Computed values

Crystal  Symmetry  Theory  Remark  Result  measured
Sr2GaSbO6  I4/m  r²SCAN, harmonic, at constant volume  -  harmonic heat capacity at 298 K by r2SCAN 200 J/(mol K)  -
non-crystalline silicon boron oxynitride (Si₀.₅₃B₀.₄₇O₀.₇₇₅N₀.₆₆)  -  r²SCAN+rVV10  a learned potential made the glass  vibrational entropy at 300 K 1.35 k_B per atom; zero-point energy 121 meV/atom  -
Nb₅CN₄  P-6m2, hexagonal  PBEsol+DMFT  -  electronic heat capacity coefficient γ 8.02 mJ/(mol K²)  -
MgSnP2  I-42d  r2SCAN  -  mean linear thermal expansion coefficient at 300 K 4.073 10⁻⁶/K; mean Grüneisen parameter at 300 K 0.527; heat capacity at constant pressure at 300 K 88.48 J/(mol K); entropy at 298.15 K 111.20 J/(mol K)  -
β-strontium dibromide (SrBr2)  -  r²SCAN, harmonic  -  ratio of the lowest phonon gap's upper edge to its lower (1 if there is no gap) by r2SCAN 1; zero-point energy by r2SCAN 17.2 meV per atom; vibrational entropy at 298 K by r2SCAN 141.3 J/(mol K)  SrBr2 (P4/n): standard entropy = 32.3 cal/(mol K) (single crystal, 298 K)
Ti₆RuSn₂  P-62m, hexagonal  r2SCAN  -  energy above hull 104 meV/atom; cohesive energy 4.91 eV/atom; states at Fermi level 0.99 per eV per atom; unenhanced Sommerfeld coefficient 20.97 mJ/(mol K²); density 6.46 g/cm³; formation energy with spin-orbit coupling -0.363 eV/atom  -
Co₃NiAl₄  Im-3m, cubic  PBEsol+DMFT  -  electronic heat capacity coefficient γ 25.112 mJ/(mol K²)  -
Nb2Se3S  P3m1  r²SCAN+rVV10  -  energy above hull 8 meV/atom; cohesive energy 5.18 eV/atom; states at Fermi level 0.40 per eV per atom; unenhanced Sommerfeld coefficient 5.58 mJ/(mol K²); density 5.82 g/cm³  -
MgRh₂Ga  Fm-3m, cubic  PBEsol  -  lowest optical phonon at the zone centre (negative if imaginary) 186.4 cm⁻¹; mean linear thermal expansion coefficient at 300 K 10.12 10⁻⁶/K; mean Grüneisen parameter at 300 K 1.922; heat capacity at constant pressure at 300 K 94.00 J/(mol K); entropy at 298.15 K 117.04 J/(mol K)  -
Zr₆RhPd  R-3, rhombohedral  r2SCAN  -  energy above hull 95 meV/atom; cohesive energy 5.77 eV/atom; states at Fermi level 0.99 per eV per atom; unenhanced Sommerfeld coefficient 18.72 mJ/(mol K²); density 7.73 g/cm³  -
Sr₂RhPdH₆  I4/mmm, tetragonal  r2SCAN  -  energy above hull 0.0 meV/atom; cohesive energy 3.35 eV/atom; states at Fermi level 0.14 per eV per atom; unenhanced Sommerfeld coefficient 3.2 mJ/(mol K²); density 5.86 g/cm³  -
ScNbP  Pnma, orthorhombic  r²SCAN, harmonic  -  ratio of the lowest phonon gap's upper edge to its lower (1 if there is no gap) by r2SCAN 1.05; zero-point energy by r2SCAN 44.8 meV per atom; vibrational entropy at 298 K by r2SCAN 72.0 J/(mol K)  -
NbBO4  I41/amd  r2SCAN  -  isochoric heat capacity (50 K) 3.6 J/(mol K); isochoric heat capacity (100 K) 21.6 J/(mol K); isochoric heat capacity (200 K) 60.6 J/(mol K); isochoric heat capacity (298 K) 88.8 J/(mol K); isochoric heat capacity (600 K) 127.2 J/(mol K); isochoric heat capacity (1000 K) 141.0 J/(mol K)  -
Ti₅TaC₆  C2/m, monoclinic  r2SCAN  -  energy above hull 0.0 meV/atom; cohesive energy 7.40 eV/atom; states at Fermi level 0.18 per eV per atom; unenhanced Sommerfeld coefficient 5.2 mJ/(mol K²); density 6.61 g/cm³; formation energy with spin-orbit coupling -0.977 eV/atom  -
Pd₆CuIn₃  P2₁/m, monoclinic  r2SCAN  -  energy above hull 58 meV/atom; cohesive energy 4.03 eV/atom; states at Fermi level 0.31 per eV per atom; unenhanced Sommerfeld coefficient 7.4 mJ/(mol K²); density 10.85 g/cm³  -
IrWO6  P21/c  r2SCAN  -  isochoric heat capacity (50 K) 20.0 J/(mol K); isochoric heat capacity (100 K) 56.8 J/(mol K); isochoric heat capacity (200 K) 114.4 J/(mol K); isochoric heat capacity (298 K) 146.4 J/(mol K); isochoric heat capacity (600 K) 181.6 J/(mol K); isochoric heat capacity (1000 K) 192.8 J/(mol K)  -
Ba2Cu(AsO4)2  C2/m  r2SCAN  -  vibrational entropy (50 K) 34 J/(mol K); vibrational entropy (100 K) 100 J/(mol K); vibrational entropy (200 K) 218 J/(mol K); vibrational entropy (298 K) 309 J/(mol K); vibrational entropy (600 K) 502 J/(mol K); vibrational entropy (1000 K) 659 J/(mol K)  -
Ti₅FeNi₄  P4/mmm, tetragonal  r2SCAN  -  energy above hull 49 meV/atom; cohesive energy 4.99 eV/atom; states at Fermi level 0.80 per eV per atom; unenhanced Sommerfeld coefficient 18.8 mJ/(mol K²); density 6.59 g/cm³  -
Ta₅Ru₆Sb  Immm, orthorhombic  r2SCAN  -  energy above hull 68 meV/atom; cohesive energy 7.04 eV/atom; states at Fermi level 0.61 per eV per atom; unenhanced Sommerfeld coefficient 17.2 mJ/(mol K²); density 14.3 g/cm³; formation energy with spin-orbit coupling -0.365 eV/atom  -
Rh₂Pt₉Cu  P4/mmm, tetragonal  r2SCAN  -  energy above hull 12 meV/atom; cohesive energy 5.54 eV/atom; states at Fermi level 1.33 per eV per atom; unenhanced Sommerfeld coefficient 37.6 mJ/(mol K²); density 18.99 g/cm³; formation energy with spin-orbit coupling -0.056 eV/atom  -
Sc₂PdAl₃  P6₃/mmc, hexagonal  r2SCAN  -  energy above hull 0.0 meV/atom; cohesive energy 4.56 eV/atom; states at Fermi level 0.61 per eV per atom; unenhanced Sommerfeld coefficient 8.64 mJ/(mol K²); density 4.40 g/cm³  -
Sn₄As₃  R-3m, rhombohedral  Eliashberg theory (on r²SCAN's linear response, with PBEsol's spin-orbit correction)  -  Sommerfeld coefficient γ in r2SCAN, with any correction for spin-orbit coupling 7.45 mJ/(mol K²); superconducting temperature by anisotropic Eliashberg theory in r2SCAN, with any correction for spin-orbit coupling 1.0 K; electron-phonon coupling λ 0.51; superconducting temperature by isotropic Eliashberg theory 0.9 K; London penetration depth without defects in r2SCAN, with any correction for spin-orbit coupling 49 nm; coherence length without defects in r2SCAN, with any correction for spin-orbit coupling 885 nm  Sommerfeld coefficient = 6.657 mJ/(mol K²) (in a structure assigned to a non-centrosymmetric group, from 0.37 to 2 K, by heat capacity, on a single crystal), superconducting temperature = 1.14 K (in a structure assigned to a non-centrosymmetric group, by heat capacity, on a single crystal)
CePuRh₂P₂  P-3m1, trigonal  r2SCAN  -  energy above hull 0.0 meV/atom; cohesive energy 5.46 eV/atom; states at Fermi level 0.44 per eV per atom; unenhanced Sommerfeld coefficient 6.30 mJ/(mol K²); density 9.64 g/cm³; formation energy with spin-orbit coupling -1.322 eV/atom  -
non-crystalline lanthanum aluminum strontium oxynitride (La₀.₅₃Al₀.₂₉Sr₀.₁₈O₁.₀₉₇N₀.₂₀₉)  -  r²SCAN+rVV10  a learned potential made the glass  vibrational entropy at 300 K 2.85 k_B per atom; zero-point energy 59.5 meV/atom  -
Ni2Al2O5  Pmma  PET-OMat, harmonic, at constant volume, on a structure that the potential relaxed and DFT didn't  -  harmonic heat capacity at 298 K by a learned potential 162.9 J/(mol K)  -
La₃RhIn₃Si₂  P-62m, hexagonal  r2SCAN  -  energy above hull 78 meV/atom; cohesive energy 4.52 eV/atom; states at Fermi level 0.28 per eV per atom; unenhanced Sommerfeld coefficient 5.94 mJ/(mol K²); density 7.02 g/cm³  -
CaSnSe₂  R-3m, rhombohedral  PET-OMAD-S (machine-learned potential)  -  lowest optical phonon at the zone centre (negative if imaginary) 66.90 cm⁻¹; mean linear thermal expansion coefficient at 300 K 17.72 10⁻⁶/K; thermal expansion coefficient across the c axis at 300 K 18.10 10⁻⁶/K; thermal expansion coefficient along the c axis at 300 K 16.95 10⁻⁶/K; mean Grüneisen parameter at 300 K 1.776; heat capacity at constant pressure at 300 K 99.64 J/(mol K)  -
Zr5SnSb3  P63/mcm  r2SCAN  -  energy above hull 33 meV/atom; cohesive energy 5.13 eV/atom; states at Fermi level 0.66 per eV per atom; unenhanced Sommerfeld coefficient 14.04 mJ/(mol K²); density 7.84 g/cm³; formation energy with spin-orbit coupling -0.762 eV/atom  -
NaCoRuCl₆  C2, monoclinic  r²SCAN+U  -  vibrational entropy (50 K) 34.2 J/(mol K); vibrational entropy (100 K) 101.7 J/(mol K); vibrational entropy (200 K) 216.9 J/(mol K); vibrational entropy (298 K) 297.9 J/(mol K); vibrational entropy (600 K) 448.2 J/(mol K); vibrational entropy (1000 K) 561.6 J/(mol K)  -
Au₃In with platinum occupying 2 out of 18 gold sites  -  r2SCAN  -  volume change on forming from the elements -7.25 %; heat of formation -0.168 eV/atom; energy above competing phases 0.032 eV/atom  -
barium hexagallate (BaGa12O19)  P6₃mc, hexagonal  r2SCAN  -  isochoric heat capacity (50 K) 67 J/(mol K); isochoric heat capacity (100 K) 218 J/(mol K); isochoric heat capacity (200 K) 461 J/(mol K); isochoric heat capacity (298 K) 595 J/(mol K); isochoric heat capacity (600 K) 736 J/(mol K); isochoric heat capacity (1000 K) 774 J/(mol K)  -
scheelite-type scandium orthovanadate (ScVO4)  -  r2SCAN  -  isochoric heat capacity (50 K) 9.6 J/(mol K); isochoric heat capacity (100 K) 39.6 J/(mol K); isochoric heat capacity (200 K) 84.6 J/(mol K); isochoric heat capacity (298 K) 108.6 J/(mol K); isochoric heat capacity (600 K) 136.2 J/(mol K); isochoric heat capacity (1000 K) 144.6 J/(mol K)  -